DFT results

We ran PBEsol+DMFT at 600 K with a fixed double counting, paramagnetic on Fe2PdSb6 in Pnnm (double counting: fixed, kelvin: 600) and found that its paramagnet's gap by DMFT is 0.0 eV, its mass enhancement by DMFT is 2.40, its electronic heat capacity coefficient γ by DMFT, per formula unit is 43.5 mJ/(mol K²), its paramagnet's largest lasting local moment along one axis by DMFT is 0.70 μB and its largest instantaneous local moment along one axis by DMFT is 1.77 μB.
When CuPd in P3m1 (on the lattice of RhPd) is calculated with PBEsol, the resistivity from phonons at 300 K (in the basal plane) is 4.343 μΩ cm, the resistivity from phonons at 300 K (along c) is 5.759 μΩ cm, the electron-phonon coupling constant λ is 0.163 and the electrons' mean free path at 300 K is 19.79 nm. In experiments on unstrained CuPd (Pm-3m), the resistivity is 5.48 μΩ cm (polycrystal, 295 K, resistometry).
We ran LAK on Cs₄PI in R3̄m, No. 166 (remark: doubtful: it includes the strain energy of another functional's geometry) and found that its formation energy is -0.8 eV per atom.
When P4/mmm TiAlN2(001) [rock salt (100)] on P-6m2 InSe(0001) is calculated with r²SCAN+rVV10, the shortest distance across is 2.73 Å and the interface dipole is -3.08 eV.
When SrZr(BO₃)₂ in R3̄, No. 148 is calculated with r2SCAN, the formation energy is -3.2 eV per atom.
When Ag₄HfTe₄ in I4̄2m, No. 121 (300 K) is calculated with r²SCAN+rVV10, the lattice thermal conductivity within one 100 nm grain (a) is 0.57 W/(m K), the lattice thermal conductivity within one 100 nm grain (b) is 0.57 W/(m K) and the lattice thermal conductivity within one 100 nm grain (c) is 0.36 W/(m K).
When ThS2Cl2 in C2/m is calculated with r²SCAN+rVV10, the energy above hull is 55 meV/atom, the cohesive energy is 4.98 eV/atom, the density is 4.35 g/cm³ and the formation energy with spin-orbit coupling is -1.951 eV/atom.
We ran r2SCAN on Hf₂CBi in P6₃/mmc, No. 194 and found that its volume is 18 Å³ per atom.
When the (001) face of KAs in P2₁2₁2₁, No. 19 (11.5 Å slab) is calculated with r2SCAN, the surface ionization energy is 2.0 eV.
When ScMg₂Pt₉ in P4/mmm, No. 123 is calculated with r2SCAN, the plasma frequency is 5.29 eV, the rms Fermi velocity is 4.48 ×10⁵ m/s, the resistivity times mean free path is 8.79 ×10⁻¹⁶ Ω m², the lowest plasma frequency is 4.42 eV, the highest plasma frequency is 5.68 eV and the resistivity times mean free path along best axis is 7.80 ×10⁻¹⁶ Ω m².
We ran r²SCAN+rVV10 on a film of CuAu(101) on β-NaFeO2-type MgSiN₂(100) (remark: this method failed its lab check) and found that its work of separation is 1.58 J/m², its work of adhesion (at most twice the metal's surface energy) is 1.58 J/m² and its contact angle is 83 degrees.
When MgIrAs₂Se₆ in P2₁/m, No. 11 is calculated with r²SCAN+rVV10, the net magnetic moment is 0.0 μB per atom.